Calculated properties

Compound & Symmetry & System & Functional & Remark & Mean atomic volume [A^3/atom] & lab value \\
\hline
Ca2ScSe3 & C2/m & - & hybrid DFT (HSE06) & - & 23.7 & - \\
InBr & Fm-3m & - & DFT (r2SCAN) & - & 36.4 & InBr (Cmcm): volume = 32.67 Å³/atom (diffraction) \\
Ga2Si2O7 & P-1 & no spin & DFT (r2SCAN) & - & 11.0 & - \\
Hf2Ti2NbN5 & R-3m & -1.2% biaxial strain in the (0001) plane & DFT-PBEsol & - & 10.3 & - \\
Sn3Ge2S10 & P-3m1 & - & r²SCAN+rVV10 & - & 21.8 & - \\
BaPd4P2 & Cmmm & - & DFT (r2SCAN) & - & 19.2 & - \\
AlBAs2 & R3m & - & r²SCAN+D3(BJ) & - & 18.0 & - \\
Hf3ON3 & I-43m & - & DFT (r2SCAN) & - & 13.2 & - \\
Y8InAl2 & Immm & - & DFT (r2SCAN) & - & 28.6 & - \\
ScAgAl5 & P4/mmm & - & DFT (r2SCAN) & - & 17.8 & - \\
CH4N2Se & Pmc21 & - & DFT (LDA) & - & 10.8 & - \\
Ag5Te2Se2 & C2/m & - & r²SCAN+rVV10 & - & 23.9 & - \\
Ni7Fe22O40 & P-1 & - & r²SCAN+U & - & 10.6 & - \\
TlCuSe & P63/mmc & - & MS2 & - & 22.9 & - \\
magnesium cyanamide & R-3m & +1.5% biaxial strain in the (0001) plane & hybrid DFT (HSE06) & - & 11.2 & - \\
Ba2Cu2CoO2Se2 & I4/mmm & - & DFT (r2SCAN) & doubtful & 18.4 & - \\